We ran PET-OMAD-S (machine-learned potential) on Bi2Tl2Te3Se [Cm] and found that its E_f is -0.3 eV per atom.

When Na2InBi [Fm-3m] is calculated with DFT (r2SCAN), the E_f is -0.3 eV per atom.

When CsSbO2 [Pbcm] is calculated with DFT (r2SCAN), the E_f is -1.6 eV per atom.

When MoTcCl7 [C2/m] is calculated with r2SCAN+U+rVV10, the E_f is -1.1 eV per atom.

When TlLu(CO3)2 [C2/c] is calculated with PBE0, the E_f is -2.0 eV per atom.

We ran HSE06+D3 on Mg2LaI7 [P21/m] and found that its E_f is -1.4 eV per atom.

We ran hybrid DFT (HSE06) on GaSr6N5 [P63/mcm] and found that its E_f is -0.6 eV per atom.

We ran PET-OMAD-S (machine-learned potential) on Pb2MgS2Se [I4/mmm] and found that its E_f is -0.8 eV per atom.

We ran r2SCAN+rVV10 on TcSrBaO4 [P4/nmm] and found that its E_f is -2.7 eV per atom.

We ran r2SCAN+rVV10 on NH4SiH2Cl [P-1] and found that its E_f is -0.4 eV per atom.

When D022 Ga3Hf is calculated with DFT (r2SCAN), the E_f is -0.4 eV per atom. Measurements on it find a formation enthalpy of -169.6 kJ/mol (298 K, direct synthesis calorimetry).

When Li2BF5 [P-42m] is calculated with DFT (PBE), the E_f is -2.9 eV per atom.

When MoHg2O2F4 [C2] is calculated with r2SCAN+rVV10, the E_f is -2.0 eV per atom.

When GeV3C3Sn [Pmm2] is calculated with DFT (PBEsol), the E_f is 0.5 eV per atom.

When Co2As2O7 [P-31m] is calculated with r2SCAN+U, the E_f is -1.4 eV per atom.

We ran rev-vdW-DF2 on rock-salt NbC and found that its E_f is -0.6 eV per atom. Experimentally, it has a formation enthalpy of -0.729 eV/atom (NaCl type, 298 K).

When ZrHfPb2O6 [P4/mmm] is calculated with r2SCAN+rVV10, the E_f is -2.7 eV per atom.

We ran r2SCAN+rVV10 on RaHfSeS2 [Ima2] and found that its E_f is -2.0 eV per atom.

When ZnCuNi [P4mm] is calculated with DFT (r2SCAN), the E_f is -0.1 eV per atom.

When CeGdRu6C2 [Fm-3m] is calculated with DFT (r2SCAN), the E_f is -0.2 eV per atom.

When ordered Sn0.5Ge0.25Si0.25 [Pm] is calculated with DFT (PBE), the E_f is 0.1 eV per atom.

We ran rev-vdW-DF2 on WC-type TaAs and found that its E_f is -0.5 eV per atom.

When CuKSe [P63/mmc] is calculated with optB86b-vdW, the E_f is -0.7 eV per atom.

We ran DFT (r2SCAN) on NiAl2 [P-3m1] and found that its E_f is -0.3 eV per atom.